{"compound": "MgMnSi₄O₁₀", "space_group": "P4/ncc, #130", "method": "r2SCAN+U", "ΔE_hull [meV/atom]": 70, "density ρ [g/cm^3]": 2.98}
{"compound": "Ga₂SnO₄", "space_group": "Ama2, #40", "method": "r²SCAN", "√⟨u_a²⟩ of O at 298 K [Å]": 0.132, "rms displacement u_rms of O along [010] at T = 298 K [Å]": 0.117, "u_rms,∥c(O, 298 K) [Å]": 0.093}
{"compound": "In3Ga3AlP7", "space_group": "R3m", "system": "Zn substituting for In (site 3 of 3), 1 in 9", "method": "PBEsol", "remark": "doubtful: it relaxed to a cell whose proportions differ from the given one's by over 8%", "energy of substitution [eV]": 0.32}
{"compound": "Ba2MgS2Br2", "space_group": "I4/mmm", "system": "+3.6% biaxial strain in the (001) plane", "method": "r2SCAN+D4", "volume per atom [Å^3/atom]": 30.5}
{"compound": "Cs2UBr2Cl4", "space_group": "I4/mmm", "method": "r2SCAN+U shifted to the HSE06 gap", "ordinary refractive index at 589 nm": 1.73, "refractive index n in the crystallographic c direction at λ = 589 nm": 1.75}
{"compound": "BaYAgF₆", "space_group": "P3̄1c, #163", "method": "r²SCAN", "ΔE_hull [meV/atom]": 131, "atomization energy per atom [eV per atom]": 5.13, "density ρ [g/cm^3]": 4.27}
{"compound": "Co₃Ga₂Ge", "space_group": "Cmmm, #65", "method": "r2SCAN + SOC", "spin magnetization [T]": 0.31}
{"compound": "Cs₇Ca₂H₁₁", "space_group": "C2/m, #12", "method": "an estimate of Ce³⁺'s light (r2SCAN+U ΔSCF and a learned potential's force constants)", "estimated Ce³⁺ Stokes shift [eV]": 0.36, "predicted full width at half maximum of each of the two Ce³⁺ emission sub-bands at 300 K [meV]": 334}
{"compound": "ilmenite-type MgGeO₃", "space_group": "R3̄, #148", "method": "r²SCAN", "volume per atom [Å^3/atom]": 9.7, "experiment": "volume = 9.67 Å³/atom (diffraction)"}
{"compound": "Ti4CO", "space_group": "I41md", "method": "r²SCAN", "resistivity temperature coefficient α at 300 K [% per K]": 0.44, "ρ(77 K) [μΩ-cm]": 2.7, "300 K resistivity of a 8 nm line along the most conductive of the three axes [μΩ-cm]": 33, "current-weighted electron mean free path at 300 K [nm]": 6.5, "Drude scattering time τ at 300 K [fs]": 18, "electronic part of the thermal conductivity at 300 K derived from the electrical resistivity via the W–F law [W m-1 K-1]": 20}
{"compound": "C₄H₆O₃S₂", "space_group": "P2₁/c, #14", "method": "r2SCAN+rVV10", "computed minimum direct energy gap [eV]": 3.30}
{"compound": "Mn2Rh5CuB2", "space_group": "P4/mbm", "method": "r²SCAN", "Mn 3d electron count per atom (filled states)": 5.4, "DOS-weighted average of E − EF over occupied Mn 3d states [eV]": -3.00, "Rh 4d electron count per atom (filled states)": 8.3, "DOS-weighted average of E − EF over occupied Rh 4d states [eV]": -2.85, "Cu 3d electron count per atom (filled states)": 9.7, "DOS-weighted average of E − EF over occupied Cu 3d states [eV]": -2.46}